Computed values

monoclinic Mn₂Fe₃ (space group C2/c) / r²SCAN / Fe–Fe nearest-neighbor distance: 2.50 Å / minimum manganese–iron bond distance d_min: 2.56 Å
CaV2O6 (space group C2/m) / SCAN / formation energy per atom: -2.85 eV per atom [expt.: formation enthalpy -2329 kJ/mol, or -2.682 eV/atom (298 K, Kubaschewski's thermochemical tables)]
TiO₂(100) (P4₂/mnm) covered by cubic Ca₄Al₆O₁₃(100) / r2SCAN+rVV10 / interfacial work of separation: 1.01 J/m^2 / minimum atom–atom distance between film and substrate: 1.73 Å / interface dipole Δ: -1.09 eV
α-WSi₂ / r²SCAN / mean on-site force constant Φii of W: 346 N/m / mean on-site force constant Φii of Si: 194 N/m
Na4MgTeO6 (space group C2), Ho on Na's site, site 2b at 0 0.16 0.5 / DD-RSH-CAM (remark: further charges may be stable; 4f levels left out) / charge-state transition level (2+/0) referenced to the VBM: 5.44 eV / charge-state transition level (2+/0) under the CBM: 1.54 eV
ScHSe (space group P-6m2) / r²SCAN / mh (∥ ab): 0.11 m_0 / effective hole mass along the crystallographic c axis: 0.86 m_0
tetragonal NbPd₆Zn (space group P4/mmm) / r²SCAN / 4d-projected local density of states at the Fermi level per eV per niobium atom: 0.47 / 4d-projected local density of states at the Fermi level per eV per palladium atom: 0.32 / 3d-projected local density of states at the Fermi level per eV per zinc atom: 0.008
palmierite-type Ba₃(PO₄)₂, O interstitial (Oᵢ) / HSE06 / charge-state transition level (2+/1+) referenced to the VBM: 0.55 eV / charge-state transition level (2+/1+) under the CBM: 6.45 eV / charge-state transition level (1+/0) referenced to the VBM: 0.96 eV / charge-state transition level (1+/0) under the CBM: 6.04 eV / charge-state transition level (0/1-) referenced to the VBM: 3.36 eV / charge-state transition level (0/1-) under the CBM: 3.64 eV